With r2SCAN+rVV10, we obtain for monoclinic bismuth zinc titanate (Bi<sub>2</sub>ZnTiO<sub>6</sub>) (space group Cm) a volume of 14 Å³/atom.
Calculations on cubic Sc<sub>5</sub>AgS<sub>8</sub> (space group F-43m) with DFT-r2SCAN yield a volume of 22 Å³/atom.
Calculations on Mg4Se3O (space group P-43m) with r2SCAN+rVV10 yield a volume of 21 Å³/atom.
Calculations on orthorhombic ZrTi<sub>2</sub>Ni (space group Cmcm) with DFT-r2SCAN yield a volume of 17 Å³/atom.
With DFT-r2SCAN, we obtain for monoclinic BaHgGe<sub>2</sub>O<sub>6</sub> (space group P2<sub>1</sub>/c) a volume of 16 Å³/atom.
Calculations on trigonal Hf<sub>2</sub>ZrS<sub>4</sub>Te<sub>2</sub> (space group P3m1) (at 4 gigapascals) with rVV10 yield a volume of 23 Å³/atom.
Calculations on orthorhombic BaSr (space group Cmmm) with DFT-r2SCAN yield a volume of 62 Å³/atom.
Calculations on ferroelectric LN (space group R3c) (biaxially strained by +1% in the (0001) plane) with BLYP yield a volume of 11 Å³/atom. As measured, unstrained LiNbO3 (R3c) has a volume of 10.62 Å³/atom (300 K, diffraction).
Calculations on cubic Be<sub>3</sub>CdTe<sub>4</sub> (space group P-43m) with DFT-r2SCAN yield a volume of 26 Å³/atom.
With DFT-r2SCAN, we obtain for orthorhombic MoPd<sub>4</sub>Au (space group Pmmm) a volume of 15 Å³/atom.
Calculations on cubic CaLaCuIn (space group F-43m) with DFT-r2SCAN yield a volume of 27 Å³/atom.
Calculations on luzonite-type InGa<sub>3</sub>P<sub>4</sub> (space group P-43m) with PET-OMAD-S (machine-learned potential) yield a volume of 21 Å³/atom.
With DFT-r2SCAN, we obtain for orthorhombic Rb<sub>2</sub>LaNb<sub>2</sub>O<sub>7</sub> (space group Cmcm) a volume of 15 Å³/atom.
With DFT-r2SCAN, we obtain for hexagonal Y<sub>6</sub>FeAl<sub>2</sub> (space group P-62m) a volume of 27 Å³/atom.
With DFT-r2SCAN, we obtain for orthorhombic Ti<sub>15</sub>VN<sub>8</sub> (space group Imm2) a volume of 12 Å³/atom.
Calculations on monoclinic LaBeThN<sub>3</sub> (space group P2<sub>1</sub>/m) with DFT-r2SCAN yield a volume of 15 Å³/atom.
Calculations on monoclinic KLiFeCl<sub>5</sub> (space group C2/c) with r2SCAN+U+rVV10 yield a volume of 26 Å³/atom.
With r2SCAN+rVV10, we obtain for tetragonal AgAlSiSe<sub>4</sub> (space group I-4) a volume of 25 Å³/atom.
Calculations on monoclinic Li<sub>2</sub>CdTi<sub>6</sub>C<sub>3</sub> (space group Cm) with PET-OMat-S (machine-learned potential) yield a volume of 15 Å³/atom.
With DFT-HSE06, we obtain for BaAuIn3 (space group I4mm) (-2% biaxial strain in the (110) plane) a volume of 27 Å³/atom.
With DFT-r2SCAN, we obtain for orthorhombic Rb<sub>2</sub>AgBrF<sub>8</sub> (space group Immm) a volume of 17 Å³/atom.
With r2SCAN+rVV10, we obtain for tetragonal Rb<sub>2</sub>PaI<sub>5</sub>Cl (space group I4mm) a volume of 43 Å³/atom.
Calculations on HfNb3PdIn (space group P1) with PET-OMat-S (machine-learned potential) yield a volume of 19 Å³/atom.
With DFT-r2SCAN, we obtain for cubic MgZrAuZn (space group F-43m) a volume of 18 Å³/atom.